First-principles data

r2SCAN predicts that RbPt₃AlO₈ in Cm has a calculated minimum vertical gap between the valence and conduction bands of 1.71 eV and a calculated band gap with SOC of 1.56 eV.
r2SCAN gives Al on Ti's site next to Nb on Ti's site in anatase TiO2 in I41/amd (remark: the host may rearrange around Al_Ti–Nb_Ti(+2)) a (1+/2+) charge transition level above the VBM of -0.06 eV.
r²SCAN shifted to the HSE06 gap predicts that BiCd2PaO6 in R3 has a refractive index in the long-wavelength limit of 2.16, an ion-clamped dielectric constant of 4.69, an index of refraction at 589 nm of 2.23, an optical anisotropy Δn in the long-wavelength limit of 0.025, a birefringence at 589 nm of 0.024 and a reciprocal dispersive power of 23.
r2SCAN gives Rh₆Be₅As in Cmmm a bare Drude plasma energy of 6.44 eV, a lowest bare plasma energy over all polarisations of 6.18 eV, a lowest plasmon energy of 22.90 eV, a solar-weighted absorptance of an optically thick sample of 41 %, a T_vis of a 10 nm film of 30 % and a width of the hyperbolic frequency range of 0.00 eV.
r2SCAN gives LuAgO₂ in P6₃/mmc an average Bader volume per Ag atom of 22.5 Å3, an average Bader volume per Lu atom of 12.0 Å3 and an average Bader volume per O atom of 14.0 Å3.
r2SCAN predicts that YMn₆Ga₂Sn₄ in P6/mmm has an Y atomic magnetic moment μ(Y) of -0.23 Bohr magnetons, a Mn atomic magnetic moment μ(Mn) of 3.70 Bohr magnetons and a Ga atomic magnetic moment μ(Ga) of -0.14 Bohr magnetons.
HSE06 gives Ca2Os2O7 in Imm2 a calculated minimum vertical gap between the valence and conduction bands of 1.67 eV. Measurements on Ca2Os2O7 (weberite, orthorhombic, Imma) find a band gap of 0.24 eV (20 K, optical reflectance).
r2SCAN gives BaMg₂Zr₂O₇ in I4/mmm a formation energy relative to the convex hull of 68 meV atom⁻¹, a cohesive energy per atom of 6.42 eV atom⁻¹ and a ρ_calc of 5.17 g/cm^3.
HSE06+BSE gives PbFBr in Cmcm (started as Cmcm) a binding energy E_bind of the lowest momentum-direct exciton of 0.652 eV, an EX (lowest bright state) of 3.128 eV and a n(589 nm) with excitonic effects of 2.570.
r²SCAN+rVV10 predicts that trigonal SiO₂(011̄1) deposited on BeO(112̄0) has a minimum interfacial distance of 1.48 Å.
r²SCAN+rVV10 gives a chemically disordered alloy of WTe₁.₈₆₇S₀.₁₃₃ in P6₃/mmc an energy of mixing of 8.6 meV atom⁻¹, a regular-solution coefficient of the mixing energy of 0.207 eV per shared site, a ρ_calc of 9.33 g/cm^3 and a unit-cell volume increase over the Vegard value of 0.7 %.
r2SCAN gives Zr₂FeNiIr₂Al₂ in P4̄m2 a net spin moment of 0.00 μB per atom.